löllingite-type ruthenium diarsenide, geometry optimized with r2SCAN; r2SCAN0; calculated band gap: 1.70 eV [measured: band gap = 0.69 eV (powder, temperature-dependent resistivity)]
K2NiTeO6 [R3]; HSE06; calculated band gap: 3.10 eV